DFT results

Calculations on Zr6MnTe2 (P-62m, No. 189) with r²SCAN+rVV10 yield a crystallographic density Dx of 7.39 g/cc, an energy above the convex hull of competing phases of -11 meV per atom, a cohesive energy (E_coh) of 5.50 eV per atom and a density of states at the Fermi energy of 0.58 per eV per atom.
Calculations on RuNi (R-3m, No. 166) (+2% isotropic strain within the (0001) plane) with PBE yield a density of states within about 0.2 eV of the Fermi energy of 1.457 states/eV per atom, an E_strain of 15.71 meV per atom and a mean in-plane normal stress in the tension-positive convention of 9.798 GPa.
Calculations on RbTiF5 (P21) with r²SCAN+U yield a crystallographic density Dx of 3.41 g/cc.
Calculations on CrBrF2 (I4_1/amd, No. 141) with r²SCAN+U yield a crystallographic density Dx of 3.61 g/cc and an energy above the convex hull of competing phases of 34 meV per atom.
Calculations on FeCo3P2 (Pmn2_1, No. 31) with r2SCAN yield a formation energy per atom of -0.43 eV per atom.
Calculations on TiSi2 (I4/mcm, No. 140) with PBE (remark: doubtful: it includes the strain energy of another functional's geometry) yield a formation energy per atom of -0.01 eV per atom. As measured, TiSi2 (Fddd) has a formation enthalpy of -160 kJ/mol (mass spectrometry).
With r2SCAN, we obtain for WC-type ZrTe (+2.4% axial strain along [0001] at fixed cross-section) a mean nearest-neighbor separation of 2.958 angstrom, a shortest Te nearest-neighbour distance of 2.958 angstrom and a maximum first-shell Te–neighbour separation r_max of 2.958 angstrom.
Calculations on Ge2TeS (Cm, No. 8) with rev-vdW-DF2 yield a crystallographic density Dx of 5.24 g/cc and an energy above the convex hull of competing phases of 43 meV per atom.
With PBE+U, we obtain for BaMn3O4 (Pmn2_1, No. 31) a theoretical energy band gap of 1.31 eV.
Calculations on RaSrTh2O6 (R3, No. 146) with r2SCAN yield a cell volume per atom of 18.2 A^3/atom.
Calculations on YNiPdSn (F-43m) with r2SCAN yield a magnetization M of 0.00 μ_B/atom.
Calculations on Li7BaPd (Amm2) with the learned potential PET-MAD, at its own relaxed structure and not DFT's yield a volume after relaxation with a machine learning potential of 23.26 A^3/atom, an E_f (MLIP energies, MLIP-relaxed geometries) of -0.064 eV per atom and an energy relative to competing phases from a machine-learning potential at its own optimized geometries of 79 meV per atom.
With r2SCAN, we obtain for tetragonal gamma-LiAlO2 a ν of the strongest IR band within 770–1250 cm⁻¹ of 810 cm⁻¹, an intensity of the strongest IR band in the 770–1250 cm⁻¹ region relative to the total IR intensity at all frequencies of 30 %, an integrated molar absorption coefficient of the strongest IR line from 770 to 1250 cm⁻¹ of 690 km/mol per formula unit and an integrated infrared intensity per unit volume over the 770–1250 cm⁻¹ region of 24.84 km/mol per Å³.
With PBEsol, we obtain for a (110)-oriented surface of MnAl (P4/mmm, No. 123) (7.7 Å thin film) a density of states within about 0.2 eV of the Fermi energy of 0.743 states/eV per atom, a spin polarization near EF of 5.08 % and a maximum site-projected spin moment of 2.627 μ_B.
Calculations on SrNb2O6 (Pmm2, No. 25) with PBEsol, harmonic yield a lowest Γ-point optical phonon frequency (PBEsol, negative if imaginary) of -54 cm⁻¹, a highest Γ-point phonon frequency without LO-TO splitting (PBEsol) of 854 cm⁻¹, a PBEsol-calculated frequency of the lowest-lying cell-doubling phonon (negative for an unstable mode) of -37 cm⁻¹, a GGA-PBEsol frequency of the leading phonon instability (negative, 0 if absent) of -54 cm⁻¹ and a PBEsol highest phonon frequency ω_max of 956 cm⁻¹.
With PBE, we obtain for CaCN2 (R-3m, No. 166) (at 2 GPa) a cell volume per atom of 14.4 A^3/atom. Experimentally, CaCN2 (R-3m) at ambient pressure has a volume of 14.54 Å³/atom (diffraction).
Calculations on WC-type NbN (P-6m2, No. 187) (+2% isotropic strain within the (11-20) plane) with r2SCAN yield a lowest zone-centre optic mode frequency (negative when imaginary) of 483.7 cm⁻¹.
With r²SCAN+U, we obtain for Mg2Ni4PtO8 (I4/mmm, No. 139) a largest altermagnetic band splitting of 0.48 eV, an avg. altermagnetic splitting ΔE_avg of 0.074 eV and an energy gain of the most stable altermagnetic configuration over the lowest non-altermagnetic one of 30.6 meV per magnetic atom.
Calculations on 3R-CaSi2 (R-3m, No. 166) with PBE+D3(BJ) yield a density of states within about 0.2 eV of the Fermi energy of 0.234 states/eV per atom, an avg. Fermi velocity vF of 4.048 10⁵ m/s, an isotropically averaged Drude plasma energy of 2.337 eV, an in-plane Drude plasma frequency of 2.009 eV, a Drude ħω_p (c-axis component) of 2.882 eV and an orientation-averaged ρλ product of 42.63 10⁻¹⁶ Ω m².
Calculations on Ti2Cd (I4/mmm) (on the lattice of Ti2Pd) with r2SCAN yield a density of states within about 0.2 eV of the Fermi energy of 0.728 states/eV per atom, an avg. Fermi velocity vF of 3.306 10⁵ m/s, an isotropically averaged Drude plasma energy of 3.924 eV, an in-plane Drude plasma frequency of 4.392 eV, a Drude ħω_p (c-axis component) of 2.760 eV and an orientation-averaged ρλ product of 12.41 10⁻¹⁶ Ω m².
Calculations on La2MnGaO6 (P2_1/c, No. 14) with PBE yield a maximum atomic magnetic moment μ_max of 3.13 μ_B, a magnetisation μ0M of 0.00 T and a min(E_non-FM) − EFM of -1.5 meV per magnetic atom.
With r2SCAN, we obtain for Na4SiO4 (P-1, No. 2) a crystallographic density Dx of 2.69 g/cc and a cohesive energy (E_coh) of 4.54 eV per atom. Measurements on Na4SiO4 (P-1) find a density of 2.65 g/cm³.
With r2SCAN, we obtain for TaTiMo2 (Fm-3m) a cell volume per atom of 16.2 A^3/atom.
With r²SCAN+rVV10, we obtain for Ca2H2O (P-3m1, No. 164) a formation energy per atom of -1.67 eV per atom.